DFT results

Formula, Space group, Case, Theory, Remark, Result, measured
BiSBr, P-1, -, LDA, -, calculated bandgap 1.21 eV, "BiSBr (SbSI type, Pnma): band gap 1.88 eV"
MoO₂(TeO₃), P2₁/c, -, r²SCAN+rVV10, -, molybdenum 4d occupation number per atom 3.4; centroid of the occupied Mo 4d PDOS (E_VBM = 0) -4.19 eV; tellurium 5s occupation number per atom 1.4; centroid of the occupied Te 5s PDOS (E_VBM = 0) -7.81 eV; tellurium 5p occupation number per atom 1.7; centroid of the occupied Te 5p PDOS (E_VBM = 0) -4.54 eV, -
Sr₂FeSnO₆, P4/mmm, -, r2SCAN, -, mean Fe spin moment together with the spin it induces in its surroundings 3.97 Bohr magnetons, -
Cd₃Mg₃S₅Te, P3m1, -, SCAN+rVV10, -, enthalpy of formation -1.14 eV per atom, -
NaSnMoF₆, P3̄1c, -, HSE06, -, maximum absolute local magnetic moment on Mo (atomic-sphere integration) 1.76 Bohr magnetons, -
Mn₃O₂F₄, P4₂/mnm, at T = 600 K, r²SCAN+U, -, lattice thermal conductivity along the a axis within a single 100 nm grain 2.9 W/m-K; κ_L along b in a single 100 nm grain 2.9 W/m-K; lattice thermal conductivity along the c axis within a single 100 nm grain 4.9 W/m-K, -
Pt₂Ga₃, P3̄m1, -, r²SCAN+rVV10, -, volume 16.2 A^3/atom, volume 15.95 Å³/atom (diffraction)
Hf3Sn2S8, C2/m, -, r2SCAN, -, hafnium 5d occupation number per atom 2.6; tin 5s occupation number per atom 1.9; centroid of the occupied Sn 5s PDOS (E_VBM = 0) -5.44 eV; tin 5p occupation number per atom 1.5; sulfur 3p occupation number per atom 4.7; centroid of the occupied S 3p PDOS (E_VBM = 0) -3.00 eV, -
"Si(100) with a Sc₃Si₅ overlayer, with interfacial P", -, -, r²SCAN with HSE06 band edges, this method failed its lab check, Schottky barrier Φ_n 0.03 eV; Schottky barrier Φ_p 1.09 eV, -
titanium trisulphide, P2₁/m, "(001) surface, terminated by 2 S over Ti", r²SCAN+rVV10, -, specific surface energy 0.18 J/m², -
Tl₂MgF₈, C2/m, -, r²SCAN+rVV10, -, calculated density 6.90 g cm⁻³; decomposition energy (negative if stable) 27 meV/atom; cohesive energy per atom 3.77 eV per atom, -
TaPd₂Se₄, Pbam, -, r²SCAN+rVV10, -, calculated density 8.05 g cm⁻³; decomposition energy (negative if stable) 53 meV/atom; cohesive energy per atom 4.61 eV per atom; N(E_F) 0.22 per eV per atom, -
Ba₃MnAs₃, Cmce, -, r²SCAN+rVV10, -, site-resolved magnetic moment (Mn) 3.81 Bohr magnetons, -
calcium zinc oxysulfide, Pnma, -, r2SCAN, -, √⟨u_a²⟩ of Ca at 298 K 0.090 Å; root-mean-square displacement of calcium atoms along b at 298 K 0.086 Å; √⟨u_c²⟩ of Ca at 298 K 0.098 Å; √⟨u_a²⟩ of Zn at 298 K 0.092 Å; root-mean-square displacement of zinc atoms along b at 298 K 0.097 Å; √⟨u_c²⟩ of Zn at 298 K 0.091 Å, -
titanium orthosilicate, F4̄3m, -, r2SCAN, has imaginary modes, upper limit of the phonon spectrum 1161 cm^-1; frequency of the highest longitudinal optical (LO) mode at the Γ point 1138 cm^-1, -
NaCoCrF₆, P3̄1c, -, r²SCAN+U, -, valence-band separation E_v1 − E_v2 within the VBM spin channel 0.00 eV; splitting between the highest spin-up and highest spin-down valence states 0.10 eV, -
VMnCo₄Si₂, R3̄m, -, r²SCAN with spin–orbit coupling, -, V orbital moment for magnetization along the c axis 0.006 Bohr magnetons, -
K2CuPt2O6, C2/m, -, r²SCAN+U, -, distance between the nearest copper and oxygen atoms 1.99 Å; distance between the nearest platinum and oxygen atoms 2.03 Å; distance between the nearest potassium and oxygen atoms 2.66 Å, -
BiPt2Te2, P63/mmc, -, r²SCAN+rVV10, -, strain ε of the layer when freed from the bulk -0.2 %; repeat distance per layer in the bulk 7.96 Å; shortest interlayer contact 3.53 Å, -
delafossite copper(I) chromite, -, -, HSE06, -, "Λ at κ_cum/κ_L = 0.5 (HSE06 phonon BTE, 300 K) 220.7 nm; four-phonon scattering fraction for heat-carrying phonons at 300 K (BTE, HSE06) 12.0 %", -
B2 ScPt, -, -, r2SCAN, -, calculated density 11.25 g cm⁻³; decomposition energy (negative if stable) 15 meV/atom; cohesive energy per atom 6.16 eV per atom; N(E_F) 0.54 per eV per atom, -
interface of In₀.₆₂₅Al₀.₃₇₅As₀.₅P₀.₅ with InP (substrate: InP(001)), -, -, HSE06 with spin–orbit coupling, -, conduction band offset (second layer relative to the first layer) -0.274 eV; valence band offset (first layer relative to the second layer) 0.077 eV; calculated bandgap of the first layer 1.581 eV; calculated bandgap of the second layer 1.384 eV, -
La₆Sb₂PSe₃, C2/m, -, r²SCAN+rVV10, -, distance between the nearest lanthanum and phosphorus atoms 3.00 Å; distance between the nearest lanthanum and selenium atoms 3.05 Å; distance between the nearest lanthanum and antimony atoms 3.17 Å, -
Zr₃O, P6₃22, at T = 300 K, r2SCAN, -, frequency below which phonons contribute 50% of κ_L in 100 nm grains 102 cm^-1; frequency below which phonons contribute 90% of κ_L in 100 nm grains 165 cm^-1, -
Ba4Ti3O10, Fmm2, "F on O's site, site 8c at 0 0.2 0.52", r²SCAN with HSE06 band edges, -, free-to-bound emission linewidth at 300 K (hole capture in charge state 0) 0.42 eV, -
titanite-type CaGe₂O₅, C2/c, -, PBEsol, -, "lowest zone-center optical phonon frequency (negative if imaginary) 75.89 cm^-1; relative permittivity ε_r (electronic contribution, averaged over directions) 3.886; long-wavelength index of refraction (isotropic average) 1.971", -
K₂SrOsO₆, Fm3̄m, -, HSE06, doubtful, directionally averaged hole effective mass (harmonic mean) 2.817 mₑ, -
CaGa₂Te₄, Cccm, at T = 300 K, r²SCAN+rVV10, -, upper cut-off frequency enclosing 50% of the integrated spectral thermal conductivity κ(ω) 33 cm^-1; upper cut-off frequency enclosing 90% of the integrated spectral thermal conductivity κ(ω) 91 cm^-1, -
CaVP₂O₇, P1̄, -, r²SCAN+U, -, mean force-constant self-term for Ca 114 N/m; mean force-constant self-term for V 201 N/m; mean force-constant self-term for P 1031 N/m; mean force-constant self-term for O 363 N/m, -
InAl3PAs3, Pmm2, -, AM05, doubtful, "relative permittivity ε_r (electronic contribution, averaged over directions) 10.10; long-wavelength index of refraction (isotropic average) 3.177", -
Ca₅TiN₄F₂, Amm2, -, r2SCAN, -, electron DOS mass m_de 0.70 mₑ; effective DOS N_c (T = 300 K) 1.5e+19 cm⁻³; gap to the next-higher conduction band 1.26 eV; valence-band hole effective mass 4.6 mₑ; density-of-states mass m_d* for holes 10 mₑ; effective density of states for holes at T = 300 K 8e+20 cm⁻³, -
MnHfV₂O₆, P1, -, r²SCAN+U, -, shear modulus 75.0 GPa; Young's modulus 199 GPa; ν 0.32; calculated density 6.48 g cm⁻³; modulus of hydrostatic compression 187 GPa; universal anisotropy 0.06, -